Computed values

[PBEsol on HSE06 bands + SOC] Al2PSb (No. 115), -1% strain applied along the [100] axis (remark: doubtful): mean mobility of electrons over crystal directions at 300 K = 678.3 cm² V⁻¹ s⁻¹, average μe perpendicular to the stress direction at T = 300 K = 749.1 cm² V⁻¹ s⁻¹, directionally averaged hole mobility at 300 K = 614.4 cm² V⁻¹ s⁻¹, hole mobility parallel to the applied stress at 300 K = 1012 cm² V⁻¹ s⁻¹, 300 K mobility of holes averaged over directions perpendicular to the stress = 415.6 cm² V⁻¹ s⁻¹
[PBEsol on HSE06 bands + SOC] ZnTe (No. 216), under 1.5 GPa pressure: mean mobility of electrons over crystal directions at 300 K = 1506 cm² V⁻¹ s⁻¹, directionally averaged hole mobility at 300 K = 192.5 cm² V⁻¹ s⁻¹; vs measured: ZnTe (F-43m): hole mobility = 0.01 m²/(V s) (300 K, p-type); ZnTe (zincblende, F-43m) at ambient pressure: electron mobility = 340 cm²/(V s) (300 K, intrinsic)
[PBEsol on HSE06 bands + SOC] zinc blende ZnS: mean mobility of electrons over crystal directions at 300 K = 459.0 cm² V⁻¹ s⁻¹, directionally averaged hole mobility at 300 K = 47.37 cm² V⁻¹ s⁻¹; vs measured: electron mobility = 165 cm²/(V s) (cubic, 300 K), hole mobility = 10 cm²/(V s) (β, zincblende)
[PBEsol on HSE06 bands + SOC] AlScYN3 (No. 156), (0001) biaxial strain, ε = -2%: mean mobility of electrons over crystal directions at 300 K = 522.0 cm² V⁻¹ s⁻¹, average in-plane electron mobility at 300 K (strain plane) = 523.5 cm² V⁻¹ s⁻¹, electron mobility μ⊥ (perpendicular to the strained plane, T = 300 K) = 519.1 cm² V⁻¹ s⁻¹, directionally averaged hole mobility at 300 K = 304.9 cm² V⁻¹ s⁻¹, average hole drift mobility in the plane of strain at 300 K = 197.7 cm² V⁻¹ s⁻¹, hole mobility perpendicular to the strained plane at 300 K = 519.4 cm² V⁻¹ s⁻¹
[PBEsol on HSE06 bands + SOC] GaScN2 (No. 160): mean mobility of electrons over crystal directions at 300 K = 813.9 cm² V⁻¹ s⁻¹, electron mobility perpendicular to the c axis at 300 K = 896.1 cm² V⁻¹ s⁻¹, electron mobility μe in the c direction at 300 K = 649.6 cm² V⁻¹ s⁻¹, directionally averaged hole mobility at 300 K = 32.23 cm² V⁻¹ s⁻¹, μh,ab (300 K) = 42.57 cm² V⁻¹ s⁻¹, hole mobility parallel to c at T = 300 K = 11.54 cm² V⁻¹ s⁻¹
[PBEsol on HSE06 bands + SOC] Zn2SSe (No. 115): mean mobility of electrons over crystal directions at 300 K = 544.6 cm² V⁻¹ s⁻¹, electron mobility perpendicular to the c axis at 300 K = 543.4 cm² V⁻¹ s⁻¹, electron mobility μe in the c direction at 300 K = 547.1 cm² V⁻¹ s⁻¹, average in-plane electron mobility at 300 K (strain plane) = 543.4 cm² V⁻¹ s⁻¹, electron mobility μ⊥ (perpendicular to the strained plane, T = 300 K) = 547.1 cm² V⁻¹ s⁻¹, directionally averaged hole mobility at 300 K = 70.46 cm² V⁻¹ s⁻¹
[PBEsol on HSE06 bands + SOC] GeC (No. 166): mean mobility of electrons over crystal directions at 300 K = 460.6 cm² V⁻¹ s⁻¹, electron mobility perpendicular to the c axis at 300 K = 390.2 cm² V⁻¹ s⁻¹, average in-plane electron mobility at 300 K (strain plane) = 390.2 cm² V⁻¹ s⁻¹
[PBEsol on HSE06 bands + SOC] GaAlN2 (R3m), -0.8% biaxial strain in the (0001) plane: mean mobility of electrons over crystal directions at 300 K = 1216 cm² V⁻¹ s⁻¹, average in-plane electron mobility at 300 K (strain plane) = 1173 cm² V⁻¹ s⁻¹, electron mobility μ⊥ (perpendicular to the strained plane, T = 300 K) = 1303 cm² V⁻¹ s⁻¹, directionally averaged hole mobility at 300 K = 60.99 cm² V⁻¹ s⁻¹, average hole drift mobility in the plane of strain at 300 K = 83.85 cm² V⁻¹ s⁻¹, hole mobility perpendicular to the strained plane at 300 K = 15.27 cm² V⁻¹ s⁻¹; vs measured: Al0.5Ga0.5N (alloy, P63mc): electron mobility = 33.6 cm²/(V s) (film, doped, 1.4e+18 carriers per cm³, 295 K, Hall mobility, van der Pauw Hall effect); Al0.5Ga0.5N (alloy, wurtzite, P63mc): hole mobility = 2.7 cm²/(V s) (film, 2.2e+17 carriers per cm³, p-type, Mg-doped, on AlN/sapphire template)